the CsCl-type ScAl (1 1 1) surface (outermost layer a half-occupied layer of Al, subsurface Sc) was studied in r2SCAN, where its vacuum work function equals 3.93 eV.
Hf2ZrNiCu2Ga3 in Amm2, #38 was studied in r2SCAN, where its Hf 5d contribution to N(EF) in states per eV per Hf atom equals 0.58, its Zr 4d contribution to N(EF) in states per eV per Zr atom equals 0.68, its Ni 3d contribution to N(EF) in states per eV per Ni atom equals 0.21, its Cu 3d contribution to N(EF) in states per eV per Cu atom equals 0.14, its Ga 4s contribution to N(EF) in states per eV per Ga atom equals 0.008 and its Ga 4p contribution to N(EF) in states per eV per Ga atom equals 0.16.
PtSSe in P3m1 (at 4 GPa) was studied in BEEF-vdW, where its electronic density of states near the Fermi level (within about 0.4 eV) equals 0.252 states/eV per atom.
trigonal La2O3(01-11) covered by tetragonal CdAs2(100) was studied in r2SCAN+rVV10, where its work of separation per unit area equals 0.60 J m-2, its minimum atom–atom distance between film and substrate equals 2.19 Å and its interface dipole potential equals 1.60 eV.
Within r2SCAN, CuZnSb in F-43m, #216 is found to have an avg. Bader vol. (Cu) of 14.2 Å³, an avg. Bader vol. (Zn) of 14.9 Å³ and an avg. Bader vol. (Sb) of 26.3 Å³.
An As-on-In antisite (AsIn) in chalcopyrite In0.5Ga0.5As was studied in r2SCAN+rVV10 with HSE06 band edges, where its (2+/+) thermodynamic transition level above the valence band edge equals 0.16 eV, its (2+/+) thermodynamic transition level below the conduction band edge equals 0.70 eV, its (+/0) thermodynamic transition level above the valence band edge equals 0.55 eV and its (+/0) thermodynamic transition level below the conduction band edge equals 0.31 eV.
Within r2SCAN, Sr2AgSn3 in Cm, #8 is found to have an avg. Bader vol. (Sr) of 21.1 Å³, an avg. Bader vol. (Ag) of 27.7 Å³ and an avg. Bader vol. (Sn) of 34.7 Å³.
Within r2SCAN+rVV10, rhombohedral Ba3Nb2O8(0001) covered by palmierite-type Ba3V2O8(0001) is found to have a work of separation per unit area of 1.48 J m-2, a minimum atom–atom distance between film and substrate of 2.73 Å and an interface dipole potential of 0.10 eV.
Within r2SCAN, Sr2NiCuAl4 in Amm2, #38 is found to have an avg. Bader vol. (Sr) of 20.6 Å³, an avg. Bader vol. (Ni) of 28.7 Å³, an avg. Bader vol. (Cu) of 27.1 Å³ and an avg. Bader vol. (Al) of 18.3 Å³.
Ti2C in Fd-3m was studied in r2SCAN, where its ΔEf equals -0.75 eV per atom.
rhombohedral NaHoS2(10-14) on cubic ZnAl2O4(110), coincidence cell 2 was studied in r2SCAN+rVV10 with HSE06 band edges (remark: 4f levels left out), where its valence-band edge of NaHoS2 above that of ZnAl2O4 equals 1.95 eV and its conduction-band edge of NaHoS2 above that of ZnAl2O4 equals -0.982 eV.
Experimentally, Fe2As (P4/nmm) has a Debye temperature of 296 K (polycrystal, calorimetric, low-temperature specific heat). diiron arsenide in P4/nmm, #129 was studied in revPBE+D3, where its longitudinal sound speed equals 5.07 km s⁻¹, its shear-wave speed equals 2.09 km s⁻¹ and its Debye temperature equals 302 K.
C22H13BrO3 in P-1 was studied in r2SCAN+rVV10, where its ΔEf equals -0.09 eV per atom.
Within r2SCAN+rVV10, cubic FeCo(110) covered by rutile-type IrO2(100) is found to have a work of separation per unit area of 3.65 J m-2, a minimum atom–atom distance between film and substrate of 1.87 Å and a ΔΦ (IrO2 relative to FeCo) of 1.29 eV.
Sr2NiAuIn4 in Amm2, #38 was studied in r2SCAN, where its DOS at EF with SOC equals 0.43 per eV per atom.
MnZr2TaO8 in C2/m, #12 (at 600 K) was studied in r2SCAN+U, where its phonon thermal conductivity (κph) equals 3.7 W/(m·K), its isotopically pure κph equals 3.7 W/(m·K), its lattice thermal conductivity at a grain size of 100 nm equals 3.2 W/(m·K), its thermal diffusivity due to phonons equals 1.2 mm²/s, its constant-volume volumetric heat capacity ρc_v equals 3.19 MJ/(m³ K) and its anharmonic phonon line width in % of frequency (heat-capacity-weighted average) equals 6.4.
Within PBEsol, LaOsSi3 in I4mm is found to have an electronic density of states near the Fermi level (within about 0.2 eV) of 0.366 states/eV per atom.
C20H15Br2NO in P-1, #2 was studied in r2SCAN+rVV10 shifted to the HSE06 gap, where its RI at 589 nm (vibration direction 38° from a) equals 1.79, its refractive index at 55° from [001] at a wavelength of 589 nm equals 1.98 and its refractive index at 36° from [001] at a wavelength of 589 nm equals 2.19.
BaAg5 in F-43m, #216 was studied in r2SCAN, where its Drude plasma frequency equals 3.91 eV, its rms electron group velocity at EF equals 4.44 ×10⁵ m/s and its ρλ equals 18.2 ×10⁻¹⁶ Ω m².
Within r2SCAN, PrNi3 in R-3m (remark: 4f moments left out) is found to have an energy of antiparallel relative to parallel spins with identical cell and atomic positions of 1.2 meV per magnetic atom, a change in the magnetic energy difference (antiparallel minus parallel) per 1% volume increase of -0.09 meV per magnetic atom, a moment magnitude with parallel spin alignment relative to that with antiparallel alignment of 1.03 and a relative volume excess of the ferromagnetic state over the antiparallel spin state of -0.05 %.
Within HSE06, Ag3BiSe4 in P-43m, #215 is found to have a ΔEf of -0.11 eV per atom.
the RbLiO (0 0 1) surface in Pnma, #62 (outermost layer Rb, subsurface O) was studied in r2SCAN, where its E_surf equals 0.28 J m-2.
Within r2SCAN with spin–orbit coupling, TlHoS2 in R-3m, #166 is found to have a thermopower S (undoped, T = 900 K) of 367 μV K⁻¹.
Ti6AuSb2 in P-62m was studied in r2SCAN, where its ε2^inter(0.5 eV) equals 41, its ε2^inter(0.75 eV) equals 43, its ε2^inter(1 eV) equals 38, its ε2^inter(1.25 eV) equals 39, its ε2^inter(1.5 eV) equals 28 and its ε2^inter(2 eV) equals 20.
Within r2SCAN, SrCuZn2Ge in I4mm, #107 is found to have an incompressibility of 69 GPa.
Within MS0, Sn6Te4Se in C2, #5 (remark: doubtful: it includes the strain energy of another functional's geometry) is found to have an E_mix (ref. Sn6Se5 and Sn6Te5, both C2/m) of -1.737 meV/atom.
Within CHGNet 0.3.0 (machine-learned potential), HfTiSiGe in P21/m (+1.6% biaxial strain in the (001) plane) is found to have a volume per atom of 16.9 Å^3/atom.
Within HSE06, a vacancy of Al next to interstitial H in zinc-blende AlAs in F-43m (remark: v_Al–H_i can rearrange into a lower defect; v_Al(+1) can rearrange into a lower defect; v_Al can rearrange into a lower defect) is found to have an E_bind for p-type limit, EF = Ev (positive = bound) of 1.25 eV.
Hf2VNi in P4/mmm, #123 was studied in r2SCAN, where its volume per atom equals 17.1 Å^3/atom.
Within r2SCAN+rVV10, GeAs2STe3 in R3m, #160 (on the lattice of GeSb2STe3) is found to have a softest optical mode frequency at q = 0 (negative if unstable) of -82.70 cm^-1.
ordered Rb0.8K0.2H in R-3m, #166 was studied in PBEsol, where its incompressibility equals 13 GPa.
neodymium tritelluride in Cmcm, #63 was studied in r2SCAN+rVV10, where its avg. Bader vol. (Nd) equals 20.4 Å³ and its avg. Bader vol. (Te) equals 35.0 Å³.